r²SCAN run on Sr5Cr2N6 (C2/c) finished: vibrational entropy (50 K) = 31 J/(mol K), vibrational entropy (100 K) = 100 J/(mol K), vibrational entropy (200 K) = 225 J/(mol K), vibrational entropy (298 K) = 324 J/(mol K), vibrational entropy (600 K) = 525 J/(mol K), vibrational entropy (1000 K) = 685 J/(mol K)
r²SCAN run on Cs2Au2Tl (C2/c) finished: energy above hull = 46 meV/atom, cohesive energy = 2.33 eV/atom, states at Fermi level = 0.35 per eV per atom, unenhanced Sommerfeld coefficient = 4.10 mJ/(mol K²), density = 7.87 g/cm³, formation energy with spin-orbit coupling = -0.252 eV/atom
r²SCAN run on CrPd5Au6 (Immm) finished: energy above hull = 11 meV/atom, cohesive energy = 3.83 eV/atom, states at Fermi level = 0.46 per eV per atom, unenhanced Sommerfeld coefficient = 13.0 mJ/(mol K²), density = 15.12 g/cm³, formation energy with spin-orbit coupling = -0.135 eV/atom
r²SCAN run on ScZr2Ru (Imm2) finished: energy above hull = 37 meV/atom, cohesive energy = 5.77 eV/atom, states at Fermi level = 0.64 per eV per atom, unenhanced Sommerfeld coefficient = 6.04 mJ/(mol K²), density = 6.76 g/cm³
PBEsol+DMFT run on La5PdSn2 (I4/mmm) finished: electronic heat capacity coefficient γ = 21.144 mJ/(mol K²)
r²SCAN run on MnCo4Al5 (P4/mmm) finished: isochoric heat capacity (50 K) = 17 J/(mol K), isochoric heat capacity (100 K) = 87 J/(mol K), isochoric heat capacity (200 K) = 181 J/(mol K), isochoric heat capacity (298 K) = 214 J/(mol K), isochoric heat capacity (600 K) = 240 J/(mol K), isochoric heat capacity (1000 K) = 246 J/(mol K)
r²SCAN run on CaFe2Ge2 (C2/m) finished: energy above hull = 48 meV/atom, cohesive energy = 4.14 eV/atom, states at Fermi level = 0.35 per eV per atom, unenhanced Sommerfeld coefficient = 4.15 mJ/(mol K²), density = 5.75 g/cm³
r²SCAN run on CuAl2 finished: volume change on forming from the elements = -0.159 %, heat of formation = -46.2 kJ/mol, energy above competing phases = 0.33 kJ/mol
r²SCAN run on Zn2SiS4 (I-42m) finished: isochoric heat capacity (50 K) = 35.7 J/(mol K), isochoric heat capacity (100 K) = 79.8 J/(mol K), isochoric heat capacity (200 K) = 130.2 J/(mol K), isochoric heat capacity (298 K) = 150.5 J/(mol K), isochoric heat capacity (600 K) = 168.0 J/(mol K), isochoric heat capacity (1000 K) = 172.2 J/(mol K)
r2SCAN+rVV10 run on Zr3TaTe8 (R-3m) finished: energy above hull = 38 meV/atom, cohesive energy = 4.72 eV/atom, states at Fermi level = 0.39 per eV per atom, unenhanced Sommerfeld coefficient = 11.2 mJ/(mol K²), density = 6.65 g/cm³, formation energy with spin-orbit coupling = -0.858 eV/atom
PBEsol+DMFT run on BaV4O6 (P4/mmm) finished: electronic heat capacity coefficient γ = 35.46 mJ/(mol K²)
a learned potential, harmonic, on a structure that the potential relaxed and DFT didn't run on Sr3SnTe4 (Cmmm) finished: ratio of the lowest phonon gap's upper edge to its lower (1 if there is no gap) by a learned potential = 1, zero-point energy by a learned potential = 17.3 meV per atom, vibrational entropy at 298 K by a learned potential = 376.0 J/(mol K)
r²SCAN run on Ba2YHfO6 (Fm-3m) finished: energy above hull = 88 meV/atom, cohesive energy = 6.47 eV/atom, states at Fermi level = 0.53 per eV per atom, unenhanced Sommerfeld coefficient = 12.5 mJ/(mol K²), density = 6.67 g/cm³, formation energy with spin-orbit coupling = -3.307 eV/atom
r²SCAN run on Ti6CuBi2 (P-62m) finished: energy above hull = 39 meV/atom, cohesive energy = 4.23 eV/atom, states at Fermi level = 0.69 per eV per atom, unenhanced Sommerfeld coefficient = 14.58 mJ/(mol K²), density = 7.61 g/cm³, formation energy with spin-orbit coupling = -0.143 eV/atom
r2SCAN+rVV10 run on amorphous Hf–Al–O (19.2 at.% Hf, 17 at.% Al and 63.8 at.% O) (remark: a learned potential made the glass) finished: vibrational entropy at 300 K = 2.08 k_B per atom, zero-point energy = 77.6 meV/atom
r²SCAN run on SrCa2Pt2 (P4/mbm) finished: energy above hull = 74 meV/atom, cohesive energy = 4.27 eV/atom, states at Fermi level = 0.18 per eV per atom, unenhanced Sommerfeld coefficient = 2.15 mJ/(mol K²), density = 7.18 g/cm³, formation energy with spin-orbit coupling = -0.755 eV/atom
r²SCAN run on In8Ga2Sn (C2/m) finished: cohesive energy = 2.49 eV/atom, states at Fermi level = 0.44 per eV per atom, unenhanced Sommerfeld coefficient = 11.4 mJ/(mol K²), density = 7.00 g/cm³, formation energy with spin-orbit coupling = 0.069 eV/atom
PBEsol+DMFT run on C40 NbGe2 finished: electronic heat capacity coefficient γ = 4.041 mJ/(mol K²) [observed: Sommerfeld coefficient 7.35 mJ/(mol K²) (by heat capacity, on a single crystal)]
r2SCAN+rVV10 run on RbPtBi (C2/m) finished: energy above hull = 0.0 meV/atom, cohesive energy = 3.54 eV/atom, states at Fermi level = 0.39 per eV per atom, unenhanced Sommerfeld coefficient = 2.79 mJ/(mol K²), density = 8.59 g/cm³, formation energy with spin-orbit coupling = -0.323 eV/atom
r²SCAN run on Ba3Fe2PtO9 (C2/m) finished: energy above hull = 74 meV/atom, cohesive energy = 5.13 eV/atom, states at Fermi level = 0.36 per eV per atom, unenhanced Sommerfeld coefficient = 12.6 mJ/(mol K²), density = 7.53 g/cm³, formation energy with spin-orbit coupling = -2.025 eV/atom
PBEsol+DMFT run on Co3FeNi2 (P3m1) finished: electronic heat capacity coefficient γ = 71.16 mJ/(mol K²)
r2SCAN+rVV10 run on amorphous Si–Zn–O (29.1 at.% Si, 6.4 at.% Zn and 64.5 at.% O) (remark: a learned potential made the glass) finished: vibrational entropy at 300 K = 1.89 k_B per atom, zero-point energy = 98.7 meV/atom
r2SCAN+rVV10 run on amorphous C:H (95 at.% C and 5 at.% H, ρ = 3.457 g/cm³) (remark: a learned potential made the glass; the glass is under strong stress) finished: vibrational entropy at 300 K = 0.326 k_B per atom, zero-point energy = 191 meV/atom
r²SCAN run on Hf2MnFe5B2 (P4/mbm) finished: energy above hull = 179 meV/atom, cohesive energy = 5.39 eV/atom, states at Fermi level = 0.49 per eV per atom, unenhanced Sommerfeld coefficient = 11.6 mJ/(mol K²), density = 10.06 g/cm³, formation energy with spin-orbit coupling = -0.225 eV/atom